DFT results

Within DFT-PBEsol, ordered Sn$_{0.75}$Ge$_{0.25}$O$_2$ (space group Immm, orthorhombic) is found to have a G$_{VRH}$ of 89.80 GPa, a Hill Young's modulus E$_H$ of 233.7 GPa, a frequency of the highest optical mode at Γ in the computed cell of 768.9 cm-1, an energy relative to the composition-weighted average of SnO$_2$ and GeO$_2$ in their P42/mnm forms of 31.72 meV per atom, a Poisson's ratio from the Hill-averaged bulk and shear moduli of 0.301 and a longitudinal sound speed in the polycrystalline material of 6.866 km s⁻¹.

chalcopyrite AgGaSe2 (space group I-42d) was studied in PET-OMAD-S (machine-learned potential), where its atomic volume equals 24.3 Å³ per atom. In the lab, it shows a volume of 24.26 Å³/atom (diffraction).

Within PET-OMAD-S (machine-learned potential), ScNi$_2$Si$_2$ (space group I4/mmm, tetragonal) is found to have an atomic volume of 13.6 Å³ per atom.

Within DFT-r2SCAN, Ba$_3$Nb$_4$O$_{12}$ (space group P4/mmm, tetragonal) is found to have a mass density of 6.08 g/cm^3, an energy relative to competing phases of 25 meV per atom, an atomization energy per atom of 6.57 eV per atom and a density of states at the Fermi level of 0.20 per eV per atom.